ilmenite nickel(II) titanate (R-3, rhombohedral), Cl dopant on an O site (Cl_O), site fraction 1/24
functional: DFT (r2SCAN)
remark: not the ground state
length of lattice vector a: 5.066 Å
cell length c: 13.91 Å
mean distance between the dopant and its 4 nearest neighbours: 2.293 Å
change in cell volume per atom: 3.060 %

Ru2NiAl3 (P-3m1)
functional: DFT (LDA)
softest optical mode frequency at q = 0 (negative if unstable): 189.0 cm^-1

AlCu2Ni (P4/mmm, tetragonal)
functional: DFT (LDA)
D(E) averaged from about 0.2 eV below to about 0.2 eV above EF: 0.453 states/eV per atom
Fermi velocity averaged over the Fermi surface: 5.510 10⁵ m/s
Voigt–Reuss–Hill shear modulus: 70.91 GPa
E_VRH: 189.1 GPa
C11: 235.6 GPa
C12: 180.4 GPa

W3SnTi3Pb2O18 (P-1, triclinic)
functional: G0W0 with spin-orbit coupling
calculated Eg: 3.19 eV

CuRaTe2O7 (Ama2, orthorhombic)
functional: DFT (r2SCAN)
electron effective mass along [100]: 1.2 m_0
electron effective mass along [001]: 1.9 m_0

Ti2S3Te (P3m1), at 2 GPa
functional: HSE06+D3(BJ)
average volume per atom: 18.8 Å3/atom

Bi2Ca2O2S3 (C2/m, monoclinic), (10-1) surface plane, outermost layer Ca, subsurface O, from the bulk band edges
functional: hybrid DFT (HSE06)
VBM depth below vacuum: 4.66 eV

melt-quenched amorphous Zn20Sn20O60, Y dopant on a Sn site (Y_Sn), mean over sites, Fermi level at the valence band's top, against hcp Y and grey Sn
functional: DFT (r2SCAN)
remark: the same calculation in HSE06 failed its lab check; a learned potential made the glass
defect formation enthalpy in charge state 0: -3.22 eV
defect formation enthalpy in charge state -1: -3.02 eV

Ag7AsS6 (P213)
functional: r2SCAN0
average volume per atom: 20.9 Å3/atom
lab value: volume 20.52 Å³/atom (diffraction)

H2PoCl6 (C2/c)
functional: r2SCAN+rVV10
average QTAIM charge of H: 0.35 e
average QTAIM charge of Po: 1.99 e
average QTAIM charge of Cl: -0.45 e

Zn2IrBa2 (C2/m, monoclinic)
functional: DFT (r2SCAN)
shear modulus G: 14.5 GPa
E-modulus: 37.1 GPa
Poisson's ratio σ: 0.28
density ρ: 6.70 g/cc
incompressibility K: 27.1 GPa
elastic anisotropy (universal index): 0.23

HgCu2GeTe3S (Cm, monoclinic), (20-1) surface plane
functional: r2SCAN+rVV10
surface energy per unit area: 0.48 J/m^2